First-principles data

Crystal & Space group & Case & Method & Remark & Result & experiment \\
\hline
FeCoIrGa & No. 216 & - & r²SCAN & - & heat of formation -0.36 eV atom⁻¹ & - \\
RbKAu2Te2 & Pmma & - & r2SCAN+rVV10 & - & total magnetic moment per atom 0.00 Bohr magnetons per atom & - \\
CdPa2O6 & No. 141 & - & r²SCAN & - & heat of formation -3.17 eV atom⁻¹ & - \\
Sr3Ag2O4Cl2 & No. 139 & - & r²SCAN & - & heat of formation -2.01 eV atom⁻¹ & - \\
Y2C & R-3m & +1.5% biaxial strain in the (0001) plane & GGA-PBEsol & - & strain energy Es 5.974 meV/atom; mean in-plane stress (negative in compression) 2.703 GPa & - \\
RbMo2SbO8 & No. 13 & - & DD-r2SCANH with spin-orbit coupling & - & offset of the lowest direct gap above the band gap computed with DD-r²SCANH 0.00 eV & - \\
Ta2VB6 & No. 166 & - & PET-OMAD-S (machine-learned potential) & - & volume per atom 8.6 Å^3/atom & - \\
In2GaAlO6 & R3 & - & GGA-PBEsol & doubtful & hole effective mass (harmonic mean over directions) 1.610 mₑ & - \\
NaCuBr2 & No. 166 & - & LDA & - & hole effective mass (harmonic mean over directions) 1.266 mₑ & - \\
Al2BAs3 & P3m1 & +2.4% shear strain between [1-100] and [0001] & GW (G0W0 from PBE) & - & calculated bandgap energy 1.03 eV & - \\
LaNiAl4 & No. 63 & - & r²SCAN & - & volume per atom 18.4 Å^3/atom & - \\
ZnO & No. 216 & under an applied pressure of 6 GPa & PET-OMAD-S (machine-learned potential) & - & volume per atom 11.3 Å^3/atom & ZnO (P63mc) at ambient pressure: volume = 11.90 Å³/atom (293 K, diffraction) \\